In<sub>2</sub>Ag<sub>2</sub>PdNiZr<sub>2</sub> (P-4m2) | r²SCAN | plasma frequency 3.56 eV | rms Fermi velocity 4.86 ×10⁵ m/s | resistivity times mean free path 19.4 ×10⁻¹⁶ Ω m² | lowest plasma frequency 3.44 eV | highest plasma frequency 3.63 eV | resistivity times mean free path along best axis 18.7 ×10⁻¹⁶ Ω m²
AuPd<sub>2</sub>Ni<sub>2</sub> (P-3m1), double counting: fixed, bands: r2scan, kelvin: 600 | r2SCAN+DMFT at 600 K with a fixed double counting, paramagnetic | paramagnet's gap by DMFT 0.0 eV | paramagnet's largest lasting local moment along one axis by DMFT 0.60 μB | largest instantaneous local moment along one axis by DMFT 1.03 μB
MgZn2O3 (I4/mmm) | HSE | computed smallest direct gap 4.434 eV [observed: MgZn2O3 (alloy, P63mc): band gap 3.99 eV (film, optical transmission)]
GaSr<sub>4</sub>Si<sub>3</sub> (Pmm2) | anisotropic Eliashberg theory in r2SCAN | superconducting temperature by anisotropic Eliashberg theory in r2SCAN, with any correction for spin-orbit coupling 0.0 K
SnPdSc (F-43m) | r²SCAN | volume 22 Å³ per atom
NiLa (C2/m) | HSE12 | computed band gap 0.0 eV [observed: NiLa (Cmcm): band gap 0 eV (a metal, no gap)]
Cu3Au-type Mn<sub>3</sub>Ge, Ge 3d core level, reference: germanium, in space group 227 | r²SCAN | binding energy from the Fermi level 28.81 eV | binding energy shift -0.55 eV | initial state part of the shift -0.21 eV | screening part of the shift -0.34 eV
CuLiNa<sub>2</sub>O<sub>2</sub> (P4<sub>2</sub>/mnm) | r2SCAN shifted to the HSE06 gap | refractive index at long wavelengths 1.78 | electronic permittivity 3.18 | refractive index at 589 nm 1.84 | birefringence at long wavelengths 0.001 | birefringence at 589 nm 0.004 | Abbe number 20
NaTa3N5 (Cmcm) | HSE | computed band gap 0.0 eV
Nb<sub>2</sub>SrSe<sub>6</sub> (P-31m) | r²SCAN | hole mass (harmonic mean over directions) 0.480 m_e | median energy of the optical transitions 2.034 eV
Zn<sub>2</sub>NiIr<sub>2</sub>FeTa<sub>2</sub> (P-4m2) | r²SCAN (remark: doubtful: it relaxed to a cell whose proportions differ from the given one's by over 8%) | volume 14 Å³ per atom
PuLa<sub>3</sub>K<sub>4</sub>O<sub>8</sub> (R-3m) | r²SCAN | magnetisation 0.20 T
VP<sub>2</sub>O<sub>7</sub> (C2/c), T = 300 K | r2SCAN+U | frequency below which heat is carried in 100 nm grains (50%) 93 cm-1 | frequency below which heat is carried in 100 nm grains (90%) 455 cm-1
NiPtAl2 (P4/mmm), +1.6% uniaxial strain along [001] | r²SCAN | mean transverse strain -0.678 %
(010)-oriented Bi<sub>3</sub>SeS<sub>3</sub> surface (P2<sub>1</sub>/m), d<sub>slab</sub> = 9.6 Å | PBEsol+D3(BJ) (remark: doubtful: it includes the strain energy of another functional's geometry) | surface energy 0.6 J/m²
PuRb<sub>2</sub>Br<sub>6</sub> (P2<sub>1</sub>/c) | r2SCAN+U | energy above hull 0.0 meV/atom | density 4.38 g/cm³
Mn<sub>2</sub>SrAs<sub>2</sub> (P-3m1) | r²SCAN | density 4.97 g/cm³ | energy above competing phases -121 meV/atom | cohesive energy 3.73 eV/atom
Na3NbO4 (P2/c) | r²SCAN | hole mass (at 8° from the normal to the ab plane) 2.6 m_e | hole mass (at 8° from a) 3.9 m_e
C<sub>8</sub>H<sub>32</sub>N<sub>4</sub>O<sub>16</sub>P<sub>4</sub> (P-1) | r2SCAN+rVV10 | energy of formation -0.9 eV per atom
CoNi6Pd (P4/mmm) | r2SCAN + spin-orbit coupling | magnetic anisotropy energy -0.049 meV per magnetic atom | spin magnetisation 0.88 T
In<sub>2</sub>Mg<sub>4</sub>N (I4<sub>1</sub>/amd) | revTPSS | density 4.46 g/cm³ | states at Fermi level 0.14 per eV per atom
RhMnAsO (Pmmn), AFM ↑↑↓↓ | GGA-PBEsol | mean distance to the nearest neighbour 2.205 Å
NbK<sub>3</sub>Se<sub>2</sub>Te<sub>2</sub> (Fmm2) | PET-OMat-S (machine-learned potential) | shear modulus (Hill average) 6.85 GPa | Young's modulus (Hill average) 17.46 GPa | Poisson's ratio (Hill average) 0.275 | longitudinal speed of sound in a polycrystal 2.538 km/s | transverse speed of sound in a polycrystal 1.414 km/s | elastic Debye temperature 139.7 K
Ga<sub>5</sub>Pt<sub>3</sub>Ba (Cmcm) | r²SCAN | permittivity at 633 nm (ε1) -7.2 | permittivity at 633 nm (ε2) 13